Computed values

* TiTaWGa [F4̄3m]: DFT (r2SCAN) (remark: doubtful) ⟨v_F⟩ 1.893 10⁵ m/s
* CoNi3 [P-6m2], +0.5% biaxial strain in the (0001) plane: N12 ⟨v_F⟩ 2.258 10⁵ m/s, spin polarization near the Fermi level -79.38 %, maximum spin magnetic moment on a single atom 1.627 μB, elastic strain energy 0.476 meV/atom, average in-plane stress (tensile positive) 1.994 GPa; vs measured: unstrained CoNi3 (alloy, Fm-3m): ordered moment 1.9 μB (for Co, neutron diffuse scattering)
* α-Co [P6₃/mmc], -2% [11̄00] uniaxial strain: DFT-PBEsol (remark: doubtful) ⟨v_F⟩ 3.462 10⁵ m/s
* L12 AuCu₃ [Pm3̄m]: rev-vdW-DF2 (remark: doubtful) ⟨v_F⟩ 8.436 10⁵ m/s
* CdGa₃ [Cmmm], -1% [010] uniaxial strain: DFT-PBEsol (remark: doubtful) ⟨v_F⟩ 12.06 10⁵ m/s, elastic strain energy 0.131 meV/atom
* Cu₂In [R3m], constrained to the Ag₂In lattice: LDA (VWN) (remark: doubtful) ⟨v_F⟩ 9.103 10⁵ m/s
* LaNiPtGa [R3m]: rev-vdW-DF2 (remark: doubtful) ⟨v_F⟩ 4.577 10⁵ m/s
* Hf₂InGa [P4/mmm]: r²SCAN-L (remark: doubtful) ⟨v_F⟩ 4.289 10⁵ m/s